Simulation summary

rhombohedral Pt6Te5S [R32] / HSE / volume 21 Å³/atom
monoclinic Cs2NiVSe4 [C2/c] / r2SCAN+rVV10 / volume 31 Å³/atom
Bi2Hg3S2Cl8 [C2/m] / revTPSS / volume 27 Å³/atom [experiment: volume = 26.40 Å³/atom (293 K, diffraction)]
Cs2NaIrO6 [Fm-3m] / HSE / volume 17 Å³/atom
tetragonal Ag5Cu3 [I4mm], -3% uniaxial strain along [100] / PET-OMAD-S (machine-learned potential) / volume 15 Å³/atom
MgGeSb2 [I-42d] / r²SCAN / volume 31 Å³/atom
tetragonal UPt2P2 [P4/nmm] / LDA / volume 16 Å³/atom
rhombohedral ordered Hg0.75Zn0.25S [R3m] / SevenNet-0 (machine-learned potential) / volume 25 Å³/atom
monoclinic Ta3Nb2W4 [C2/m] / r²SCAN / volume 17 Å³/atom
rhombohedral ordered Mg0.5Hg0.5S [R3m], at 1 GPa / PET-OMAD-S+D3(BJ) (machine-learned potential) / volume 23 Å³/atom
rhombohedral Ba4YbMn3O12 [R-3m] / r2SCAN+U / volume 14 Å³/atom
monoclinic Na3Eu2BiS6 [C2/m] / HSE / volume 24 Å³/atom
monoclinic RbPF6 (rubidium hexafluorophosphate) [C2/m] / GGA-PBEsol / volume 16 Å³/atom
tetragonal MoPt4 [I4/m] / PET-OMat-S (machine-learned potential) / volume 15 Å³/atom
monoclinic RbAgBaI4 [P21/m] / r2SCAN+rVV10 / volume 42 Å³/atom
tetragonal Rh2AgZn3 [P4/mmm] / r²SCAN / volume 14 Å³/atom
cubic Pt7Sb [Fm-3m] / r²SCAN / volume 16 Å³/atom
Bi2Sn2Se5 [P-3m1] / vdW-DF-cx / volume 28 Å³/atom
triclinic AgAlGeS4 [P1] / r²SCAN / volume 23 Å³/atom
Cd8S2Te3Se3 [P1] / optPBE-vdW / volume 31 Å³/atom
monoclinic SiSO4 [C2] / r2SCAN+rVV10 / volume 16 Å³/atom
tetragonal NbFe2Pt9 [P4/mmm] / r²SCAN / volume 15 Å³/atom
orthorhombic In5ScN6 [Pmm2] / GFN1-xTB (tight binding) / volume 15 Å³/atom
MnSn [P6/mmm] / GGA-PBEsol / volume 18 Å³/atom